rubidium lead copper fluoride Rb4PbCu3F12 (space group Im-3m, no. 229) by r2SCAN+U -> Cu 3d electron count per atom (filled states) 9.1, Cu 3d-band center vs. VBM (occupied states) -3.60 eV, F 2p electron count per atom (filled states) 5.7, F 2p-band center vs. VBM (occupied states) -3.35 eV
magnesium platinum oxide MgPtO3 (space group R3c, no. 161) by DFT (r2SCAN) -> G 95.3 GPa, Young's modulus (Y) 247 GPa, Poisson ratio (ν) 0.30, calculated density 8.46 g/cc, K 201 GPa, universal anisotropy 0.68
cesium titanium iodide CsTiI3 (space group C2/c, no. 15) by r2SCAN+U+rVV10 -> G 5.6 GPa, Young's modulus (Y) 15.0 GPa, Poisson ratio (ν) 0.34, calculated density 4.68 g/cc, K 15.6 GPa, universal anisotropy 4.6
S3 Se1 Ta1 W1 (space group Pm, no. 6) by r2SCAN+rVV10 (remark: metallic, and in good metals electrons carry most of the heat) -> Pugh's ductility index (B/G) 1.53, longitudinal sound velocity 3.68 km s⁻¹, transverse elastic wave velocity vt 2.18 km s⁻¹, average sound velocity 2.41 km s⁻¹, characteristic Debye temperature Θ 267 K, minimum phonon thermal conductivity 0.62 W/m·K
Ti2BN (space group Cmcm), +2.25% shear strain between [100] and [010] by PET-OMat-S (machine-learned potential) -> lowest Γ-point phonon frequency excluding acoustic modes (imaginary reported as negative) 180.7 cm^-1
calcium plutonium chloride CaPuCl6 (space group R-3, no. 148) by hybrid DFT (HSE06) -> computed bandgap 2.70 eV
lanthanum nickel oxide La2NiO4 (space group Cmce, no. 64) by r2SCAN+U -> highest spin moment in any atom-centred sphere 1.61 μB, avg. spin splitting (VBM − 1 eV to VBM) 0.015 eV, average spin splitting in the lowest 1 eV of unoccupied states 0.010 eV, relative energy of the lowest-lying non-altermagnetic spin structure (lowest altermagnet taken as zero) -0.2 meV per magnetic atom [experimental value: ordered moment 1.7 μB (for Ni, roughly, by neutron diffraction)]
Nd-Au-Sn compound NdAuSn (space group P63/mmc, no. 194) by DFT (r2SCAN) -> average net Bader charge per Nd atom 1.61 e, average net Bader charge per Au atom -1.19 e, average net Bader charge per Sn atom -0.42 e
C4 Mg1 N4 Pb1 S4 (space group I-4, no. 82) by GW (G₀W₀@HSE06) -> computed lowest direct bandgap 4.098 eV
lithium barium tantalum nitride Li3Ba2TaN4 (space group C2/c, no. 15), electrons as charge carriers by r2SCAN + SOC -> S (600 K, doping 1e+18 cm⁻³) -716 μV K⁻¹, S (600 K, doping 1e+19 cm⁻³) -518 μV K⁻¹, S (600 K, doping 1e+20 cm⁻³) -321 μV K⁻¹, S (600 K, doping 1e+21 cm⁻³) -137 μV K⁻¹
YSnF7 (space group P21/c), Mg on Y's site by hybrid DFT (HSE06) (remark: further charges may be stable) -> (1+/0) level relative to the valence band maximum 1.28 eV, (1+/0) level's depth below the conduction band minimum 6.39 eV, (0/1−) level relative to the valence band maximum 1.86 eV, (0/1−) level's depth below the conduction band minimum 5.81 eV
lanthanum hafnium oxide La2Hf2O7 (space group Cmc21, no. 36), electrons as charge carriers by r2SCAN + SOC -> S (900 K, doping 1e+18 cm⁻³) -703 μV K⁻¹, S (900 K, doping 1e+19 cm⁻³) -505 μV K⁻¹, S (900 K, doping 1e+20 cm⁻³) -306 μV K⁻¹, S (900 K, doping 1e+21 cm⁻³) -113 μV K⁻¹
La-Ir-Au compound La5IrAu2 (space group Pbam, no. 55) by DFT (r2SCAN) -> width of the hyperbolic frequency range 0.00 eV, average interband ε₂ between 800 and 2500 nm 45
Y-Ag-Ga compound Y3Ag2Ga4 (space group C2/m, no. 12) by DFT (r2SCAN) -> bulk elastic modulus 82 GPa
Sb4O5I2 (space group P21/c) by r2SCAN+D4 -> G 18 GPa, Young's modulus (Y) 47 GPa
Br1 N1 Zr1 (space group Pmmn, no. 59) by r2SCAN+rVV10 -> ω_max 774 cm^-1, highest long-wavelength LO phonon frequency ωLO 708 cm^-1, mean phonon frequency 287 cm^-1, Debye temperature from the mean phonon frequency 551 K, largest phonon band gap 29 cm^-1, zero-point energy (ZPE) 53.4 meV/atom
Mg-Zr-Cu compound Mg2ZrCu9 (space group R-3m, no. 166) by DFT (r2SCAN) -> color coordinate L* 86, a* 0.00, b* (CIELAB color) 7, C*ab 7
lanthanum rhodium nickel arsenide La2Rh4NiAs3 (space group P-4m2, no. 115) by DFT (r2SCAN) -> volume 18.1 Å³ per atom
Ba-Cu-Zn-Ga compound Ba2CuZn6Ga (space group R-3m, no. 166) by DFT (r2SCAN) -> modulus of the copper nuclear quadrupole coupling e²Qq/h 3.38 MHz, highest Cu NQR frequency 1.69 MHz, zinc electric field gradient (Vzz) -5.19 ×10²¹ V/m², (Vxx − Vyy)/Vzz at the Zn site 0.13, modulus of the zinc nuclear quadrupole coupling e²Qq/h 15.3 MHz, highest Zn NQR frequency 4.58 MHz
C10H6CrO5 (space group P-1, no. 2) by r2SCAN+rVV10 -> conduction-band density-of-states effective mass 13 m0, conduction band effective density of states Nc at room temperature 1.2e+21 cm⁻³, energy separation to the next conduction band 0.09 eV, valence band DOS mass 27 m0, 300 K effective density of valence-band states NV 3.5e+21 cm⁻³, valence-band separation Ev1 − Ev2 0.00 eV
FeBi2SnO6 (space group P21/c), (010) surface, 9.0 Å film by PBEsol+U -> net spin moment 0.40 μ_B/atom
CaCuCrS3 (space group P21/m) by r2SCAN shifted to the HSE06 gap -> refractive index extrapolated to infinite wavelength 2.78, optical dielectric constant 7.71, optical constant n at 589 nm 3.17, birefringence Δn at long wavelengths 0.213, birefringence at a wavelength of 589 nm 0.339, optical absorption edge at 1 μm⁻¹ (direct transitions only) 1.79 eV
Ca-Pt-Zn compound CaPtZn4 (space group F-43m, no. 216) by DFT (r2SCAN) -> computed bandgap 0.08 eV
Fe3Ir (space group P63/mmc) by DFT (r2SCAN) -> iron electric field gradient (Vzz) -1.78 ×10²¹ V/m², (Vxx − Vyy)/Vzz at the Fe site 0.89
Cu5Al, (10-10) film, about 8 Å thick ({11-20} on the underlying hexagonal axes), with Ru for the outermost Cu by DFT (PBEsol) -> work function Φ 4.91 eV
rock-salt InAs, substitutional Pt on the In site, 1-in-16 replacement by DFT (LDA) -> electronic DOS in a window of about ±0.4 eV centered on the Fermi energy 0.505 states/eV per atom
Bi2 Ge2 O7 (space group C2/m, no. 12), at 12 GPa by DFT (r2SCAN) -> computed lowest direct bandgap 2.715 eV
neptunium silicide NpSi (space group Cmcm, no. 63), (001) facet, top layer Si, then 2 Np by DFT (r2SCAN) -> μ_loc (topmost Np atoms) 3.77 μB
manganese platinum antimonide MnPtSb (space group F-43m, no. 216) by DFT (r2SCAN) -> maximum on-site magnetic moment 4.12 μB, saturation magnetic polarisation Js 0.81 T, modulus of the electron spin polarization P(EF) 43 %, magnetic energy difference ΔE = E_other − EFM (lowest-energy other order) 125 meV per magnetic atom [experimental value: ordered moment 4.02 μB (half-Heusler, for Mn, spin moment only, XMCD sum rules), saturation magnetisation 0.691 T (bulk value, approximate)]
potassium titanium bromide KTi2Br6 (space group C2/m, no. 12) by r2SCAN+U+rVV10 -> K 3p electron count per atom (filled states) 6.0, K 3p-band center vs. VBM (occupied states) -13.88 eV, Ti 3d electron count per atom (filled states) 2.5, Ti 3d-band center vs. VBM (occupied states) -2.13 eV, Br 4p electron count per atom (filled states) 5.5, Br 4p-band center vs. VBM (occupied states) -3.50 eV
Sn3O4 (space group P42/mbc) by DFT (r2SCAN) -> volume 16.8 Å³ per atom
melt-quenched amorphous silicon (ρ = 2.332 g/cm³) by r2SCAN+rVV10 (remark: a learned potential made the glass) -> Cahill minimum lattice thermal conductivity at room temperature 1.1 W/m·K, glass-limit thermal conductivity from Cahill's formula for T ≫ ΘD 1.3 W/m·K, vL 8.02 km s⁻¹, shear wave velocity 4.62 km s⁻¹